{"formula": "W3CrB4", "sg": "Amm2", "xc": "r2SCAN meta-GGA", "bulk modulus [GPa]": 322}
{"formula": "C28H28Br2Cd2N4O10", "sg": "P-1", "xc": "r²SCAN+rVV10", "bulk modulus [GPa]": 13}
{"formula": "Ni2CrWO8", "sg": "Pmma", "xc": "r2SCAN meta-GGA", "bulk modulus [GPa]": 80}
{"formula": "MnTi2Te6", "sg": "P-3m1", "xc": "r²SCAN+rVV10", "bulk modulus [GPa]": 30}
{"formula": "LaMg5Pd2", "sg": "Immm", "xc": "r2SCAN meta-GGA", "bulk modulus [GPa]": 57}
{"formula": "CaYRu2Si4", "sg": "Pm", "xc": "r2SCAN meta-GGA", "bulk modulus [GPa]": 127}
{"formula": "MgNiPt4Zn4", "sg": "Pm", "xc": "r2SCAN meta-GGA", "bulk modulus [GPa]": 174}
{"formula": "BaPtGeSi2", "sg": "I4mm", "xc": "r2SCAN meta-GGA", "bulk modulus [GPa]": 88}
{"formula": "YBi3S4Se2", "sg": "Pm", "xc": "HSE06+D3(BJ)", "bulk modulus [GPa]": 42}
{"formula": "rock-salt zinc monoxide", "experiment": "bulk modulus 202.5 GPa (powder, 300 K, high-pressure X-ray diffraction)", "xc": "r2SCAN meta-GGA", "bulk modulus [GPa]": 193}
{"formula": "C8H10ClNO3", "sg": "P-1", "xc": "r²SCAN+rVV10", "bulk modulus [GPa]": 20}
{"formula": "HfNb2Mo", "sg": "Immm", "xc": "r2SCAN meta-GGA", "bulk modulus [GPa]": 167}